{"formula": "Mg2GeO4", "sg": "I-42d", "case": "+3% biaxial strain in the (001) plane", "xc": "HSE06", "V/N [Å³/atom]": 12, "observed": "unstrained Mg2GeO4 (Fd-3m): volume = 10.01 Å³/atom (diffraction)"}
{"formula": "amorphous B78C13H9 at 2.095 g/cm³", "xc": "r²SCAN+rVV10", "remark": "a learned potential made the glass; this method failed its lab check; its conductivities tend to be low", "κAF at 600 K [W/(m·K)]": 1.74}
{"formula": "PdSe2", "sg": "C2/c", "case": "at 300 K", "xc": "r2SCAN", "3rd-order/2nd-order force ratio in percent for thermal displacements with classical statistics": 17, "% of heat-carrying phonon scattering from 4ph processes": 8, "percentage of κ_lat carried by phonon coherences": 1}
{"formula": "FeCuZn", "sg": "#129", "case": "double counting: fixed, bands: pbesol, kelvin: 600", "xc": "PBEsol+DMFT at 600 K with a fixed double counting", "minimum of the magnetic-ion character at the VBM and at the CBM (DMFT, 0 if gapless or if the gap is set by a wide band) [%]": 0.00}